Simulation summary

| crystal | space group | case | method | result | experiment |
|---|---|---|---|---|---|
| tetragonal MgZn2Se3 | #119 | - | DFT (PBEsol) | wavenumber of the lowest-lying optical phonon at the Brillouin zone centre (negative if imaginary) 58.11 cm-1; average high-frequency dielectric constant 6.394; directionally averaged linear coefficient of thermal expansion (CTE) at 300 K 6.263 ppm/°C; heat-capacity-weighted average of the mode Grüneisen parameters at 300 K 0.669; Cp(300 K) 141.06 J/(mol K); S_298.15 212.16 J/(mol K) | - |
| tetragonal LiCd4P3 | #119 | temperature: 300 | PET-OMAD, anharmonic (SCPH), at 300 K (on a structure that the potential relaxed and DFT didn't) | mean atomic volume at 300 K by SCPH with a machine-learned force field (MLFF) 22.37 Å³/atom; vibrational entropy at 300 K from SCPH with a machine-learning potential 306.4 J/(mol K) | - |
| orthorhombic LiMnCrO4 | #74 | - | PBEsol, harmonic | ω_upper/ω_lower for the first phonon band gap (PBEsol, 1 if none) 1; ZPE (PBEsol) 77.4 meV atom⁻¹; PBEsol vibrational entropy S_vib at 298 K 98.0 J/(mol K) | - |
| tetragonal Ca2Bi | #139 | - | PET-OMAD-S (machine-learned potential) | wavenumber of the lowest-lying optical phonon at the Brillouin zone centre (negative if imaginary) 52.46 cm-1; directionally averaged linear coefficient of thermal expansion (CTE) at 300 K 18.65 ppm/°C; α⊥c(300 K) 22.45 ppm/°C; αc at 300 K 11.05 ppm/°C; heat-capacity-weighted average of the mode Grüneisen parameters at 300 K 1.416; Cp(300 K) 74.28 J/(mol K) | - |
| rocksalt BaS | - | - | DFT (PBE) | directionally averaged linear coefficient of thermal expansion (CTE) at 300 K 14.66 ppm/°C; heat-capacity-weighted average of the mode Grüneisen parameters at 300 K 1.537; Cp(300 K) 49.16 J/(mol K); S_298.15 80.86 J/(mol K) | linear thermal expansion coefficient 12 10⁻⁶/K (cubic, 298 to 1273 K), heat capacity 49.4 J/(mol K) (298.15 K, evaluated compilation), standard entropy 78.2 J/(mol K) (298.15 K, evaluated compilation) |
| orthorhombic Th2Pd3Ge4 | #63 | - | PBEsol, quasi-harmonic to first order, at constant pressure, with the electrons' part, if any | Cp at 300 K (PBEsol) 224.1 J/(mol K) | - |
| CaNi3Al2 | P6/mmm | element: Ca | PET-MAD, harmonic (on a structure that the potential relaxed and DFT didn't) | first phononic band gap edge ratio from a machine-learned interatomic potential (upper/lower, 1 when there is no gap) 1.08; MLIP zero-point energy E_ZPE 39.4 meV atom⁻¹; vibrational contribution to the entropy at T = 298 K (ML potential) 166.2 J/(mol K); MLIP harmonic CV(298 K) 135.6 J/(mol K); MLIP-predicted mean calcium phonon frequency 185 cm-1; √⟨u²⟩ per Cartesian direction for Ca at T = 298 K (machine-learned force field) 0.093 angstrom | - |
| MgCaO2 | R-3m | - | PET-OMAD-S (machine-learned potential) | wavenumber of the lowest-lying optical phonon at the Brillouin zone centre (negative if imaginary) 208.1 cm-1; directionally averaged linear coefficient of thermal expansion (CTE) at 300 K 11.95 ppm/°C; α⊥c(300 K) 13.71 ppm/°C; αc at 300 K 8.404 ppm/°C; heat-capacity-weighted average of the mode Grüneisen parameters at 300 K 1.572; Cp(300 K) 82.12 J/(mol K) | - |
| cubic NaB6 | #221 | - | PBEsol, quasi-harmonic to first order, at constant pressure | Cp at 300 K (PBEsol) 105.7 J/(mol K) | - |
| AlB2-type YB2 | #191 | at a pressure of 4 GPa | PET-OMAD-S (machine-learned potential) | S_298.15 44.55 J/(mol K) | - |
| delafossite CuAlO2 | R-3m | - | DFT (PBE) | S_298.15 67.08 J/(mol K) | standard entropy 67 J/(mol K) (298 K) |
| frankdicksonite (BaF2) | - | at a pressure of 4 GPa | DFT (PBEsol) | wavenumber of the lowest-lying optical phonon at the Brillouin zone centre (negative if imaginary) 211.2 cm-1; directionally averaged linear coefficient of thermal expansion (CTE) at 300 K 12.51 ppm/°C; heat-capacity-weighted average of the mode Grüneisen parameters at 300 K 1.456; Cp(300 K) 69.81 J/(mol K); S_298.15 89.37 J/(mol K) | BaF2 (Fm-3m) at ambient pressure: Grüneisen parameter 1.8, heat capacity 70.5 J/(mol K), standard entropy 96.4 J/(mol K) (298 K) |
| rocksalt CaTe | #225 | - | DFT (PBEsol) | directionally averaged linear coefficient of thermal expansion (CTE) at 300 K 15.55 ppm/°C; heat-capacity-weighted average of the mode Grüneisen parameters at 300 K 1.477; Cp(300 K) 49.22 J/(mol K); S_298.15 80.98 J/(mol K) | standard entropy 80.8 J/(mol K) (B1, 298.15 K) |
| cubic Ti3Pt | #223 | - | DFT (PBEsol) | wavenumber of the lowest-lying optical phonon at the Brillouin zone centre (negative if imaginary) 117.9 cm-1; directionally averaged linear coefficient of thermal expansion (CTE) at 300 K 9.058 ppm/°C; heat-capacity-weighted average of the mode Grüneisen parameters at 300 K 1.806; Cp(300 K) 97.80 J/(mol K); S_298.15 127.08 J/(mol K) | - |
| RbNi4O8 | C2/m | element: Ni | a learned potential, harmonic, at constant volume, on a structure that the potential relaxed and DFT didn't | MLIP harmonic CV(298 K) 228 J/(mol K) | - |
| orthorhombic KNa2PO4 | #62 | - | PET-MAD, harmonic, at constant volume, on a structure that the potential relaxed and DFT didn't | MLIP harmonic CV(298 K) 150.4 J/(mol K) | - |